First-principles data

Compound, Space group, System, Theory, Remark, Result, expt.
Sr₂InAlO₅, Cmc2₁, -, r2SCAN meta-GGA, -, Frohlich constant for electrons 1.78; polaron binding energy for electrons 112 meV; conduction-band polaron mass 0.51 mₑ; average energy of the polar longitudinal-optic modes 61 meV, -
half-Heusler HfIrAs, F-43m, -, r2SCAN meta-GGA, -, ratio of bulk to shear moduli (K/G) 2.67; speed of longitudinal sound waves 4.49 km/s; sound velocity vT (shear mode) 2.24 km/s; average elastic wave velocity vm 2.52 km/s; T_Debye 281 K; minimum lattice thermal conductivity κ_min 0.70 W m-1 K-1, -
Ru2Ge3, P-4c2, electrons, r2SCAN with spin–orbit coupling, "The undoped crystal's own electrons and holes change the coefficient by 10 μV/K or more up to 10¹⁹ per cm³ at 600 K and up to 10²⁰ at 900 K, and the second set's often at heavier doping and lower temperature too. Those values, of which some even have their sign reversed, hang on the gap, and on giving electrons and holes the same relaxation time. HSE06 gives these bands a gap of 0.78 eV", thermoelectric power at 900 K and a carrier density of 1e+18 cm⁻³ 193 μV K⁻¹; thermoelectric power at 900 K and a carrier density of 1e+19 cm⁻³ 77 μV K⁻¹; thermoelectric power at 900 K and a carrier density of 1e+20 cm⁻³ -361 μV K⁻¹; thermoelectric power at 900 K and a carrier density of 1e+21 cm⁻³ -212 μV K⁻¹, -
Pb₂(C₂O₄)Cl₂, C2/m, -, r2SCAN meta-GGA, -, u_rms(Pb) along a at 298 K 0.130 Å; rms displacement of Pb along the b axis at 298 K 0.127 Å; rms displacement of Pb along c at 298 K 0.126 Å; u_rms(C) along a at 298 K 0.109 Å; rms displacement of C along the b axis at 298 K 0.103 Å; rms displacement of C along c at 298 K 0.101 Å, -
C₁₀H₁₁BrO, P2₁, -, r2SCAN+rVV10, -, elastic tensor component C11 19.4 GPa; elastic tensor component C12 4.7 GPa; elastic tensor component C13 6.6 GPa; elastic tensor component C22 25.2 GPa; elastic tensor component C23 7.7 GPa; elastic tensor component C33 18.2 GPa, -
K₂MnZr₃S₈, R3m, -, r2SCAN+rVV10, -, absolute value of the nuclear quadrupole coupling constant of zirconium 9.70 MHz; highest Zr NQR frequency 2.91 MHz, -
wolframite-type ScNbO4, P2/c, -, r2SCAN meta-GGA, -, Debye temperature from elastic constants 559.6 K, -
LiCu₄, I4/m, (101) facet, r2SCAN meta-GGA, -, work function φ 3.37 eV, -
CuCl (cuprous chloride), Pa3̄, holes, HSE06 with spin–orbit coupling, -, thermoelectric power at 600 K and a carrier density of 1e+18 cm⁻³ 776 μV K⁻¹; thermoelectric power at 600 K and a carrier density of 1e+19 cm⁻³ 578 μV K⁻¹; thermoelectric power at 600 K and a carrier density of 1e+20 cm⁻³ 382 μV K⁻¹; thermoelectric power at 600 K and a carrier density of 1e+21 cm⁻³ 196 μV K⁻¹, -
C₂H₉B₃Cl₂N₄, P1̄, -, r2SCAN+rVV10, -, me* (DOS) 1.7 mₑ; 300 K effective density of conduction-band states NC 5.6e+19 per cm³; energy separation to the next conduction band 0.05 eV; mh* 5.9 mₑ; valence-band density-of-states effective mass 8.5 mₑ; Nv at 300 K 6.2e+20 per cm³, -
NbGa, Cmcm, -, DFT (PBEsol), -, lowest zone-centre optic mode frequency (negative when imaginary) 95.71 cm^-1; electron-phonon interaction constant lambda 0.174; electronic mean free path ℓ at 300 K 13.77 nm, -
ZnH₂CdO₂Cl₂, P3m1, -, HSE06 hybrid DFT, -, calculated band gap 4.12 eV, -
AgZn(SeO₄)₂, C2/m, -, r2SCAN shifted to the HSE06 gap, -, "calculated E_onset − Eg 0.16 eV; direct absorption onset at α = 10 μm⁻¹ 2.24 eV; linear absorption coefficient (direct transitions, 589 nm) 5.8 per μm; ideal solar cell efficiency for a 0.5 μm thick absorber with direct absorption only 21.0 %", -
SrMg₂Au₄Al, R3̄m, "(101̄0) facet, d_slab = 5.2 Å", r2SCAN meta-GGA, -, electronic density of states near the Fermi level (within about 0.2 eV) 0.400 states/eV per atom, -
BaCa₃Ga₂, Cmmm, -, r2SCAN meta-GGA, -, dNN(Ca–Ga) 3.05 Å; dNN(Ba–Ga) 3.81 Å, -
tetragonal TaRu, -, -, r2SCAN meta-GGA, -, E_form -0.35 eV per atom, -
Mg₄B₆O₁₂Se, I4̄3m, at 600 kelvin, r2SCAN meta-GGA, -, phonon frequency below which 50% of the heat is carried for a grain size of 100 nm 129 cm^-1; phonon frequency below which 90% of the heat is carried for a grain size of 100 nm 612 cm^-1, -
Ba₂MgCu₃Sb₄, P4̄m2, -, r2SCAN+rVV10, -, atomic volume 24.6 A^3/atom, -
MgHgGe₂As₄, I4̄, -, HSE06 hybrid DFT, -, maximum zone-centre phonon frequency ω_max of the modelled cell 297.2 cm^-1, -
orthorhombic yttrium trifluoride, -, "Be hopping between interstitial positions, q=+2", HSE06 hybrid DFT, -, migration barrier along [0 1 0] 0.81 eV, -
GaIn₃P₄, Pmn2₁, -, HSE03, -, calculated smallest direct gap 1.494 eV, "In0.75Ga0.25P (P63mc): band gap 1.6 eV (nanostructure, 10 K, photoluminescence assigned to band-to-band emission)"
YHfCu6, Pmm2, -, r2SCAN meta-GGA, -, yttrium 4d density of states at the Fermi energy per eV per yttrium atom 0.73; hafnium 5d density of states at the Fermi energy per eV per hafnium atom 1.42; copper 3d density of states at the Fermi energy per eV per copper atom 0.10, -
RbGdW₂O₈, C2/c, -, r2SCAN meta-GGA, -, elastic tensor component C46 -15.0 GPa, -
Ag (001)/NaF (001) (rock salt type), -, -, r2SCAN+rVV10, this method failed a lab check: a work of adhesion's change between two substrates, ideal work of separation (W_sep) 0.35 J m⁻²; work of adhesion (lesser of the work of separation and twice the metal surface energy) 0.35 J m⁻²; wetting angle 137 deg, -